composition & method & volume of the conventional unit cell [Å³] \\
\hline
Na2CO3 (α, P63/mmc, 12 atoms per cell, 770 K) & experiment & 151.9 \\
V8Ga41 (R-3, hexagonal axes, Z = 3, diffraction) & experiment & 2503 \\
La2In8Ir (P4/mmm, 11 atoms per cell, 293 K, diffraction) & experiment & 272.7 \\
Cs2TeMo3O12 (P63, Z = 2, 293 K, diffraction) & experiment & 579.5 \\
Li4Be3As3ClO12 (P-43n, 46 atoms per cell, 298 K, diffraction) & experiment & 558.8 \\
BaCoSO (Cmcm, Z = 4, X-ray powder diffraction) & experiment & 310.7 \\
VCu3S4 (P-43m, 8 atoms per cell, diffraction) & experiment & 155.6 \\
YbC2 (CaC2 type, I4/mmm, 6 atoms per cell) & experiment & 80.81 \\
ZnPH7N2O4 (P21/c, 60 atoms per cell, 273 K, diffraction) & experiment & 538.6 \\
HfSe4Cl6 (P42/ncm, 44 atoms per cell, diffraction) & experiment & 1233 \\
HfRhGe (P-62m, 9 atoms per cell, X-ray powder diffraction) & experiment & 146.1 \\
LiCo(CO)4 (P-43m, 10 atoms per cell, crystal structure determination) & experiment & 170.2 \\
NaPrTe2 (Fd-3m, Z = 16, diffraction) & experiment & 2124 \\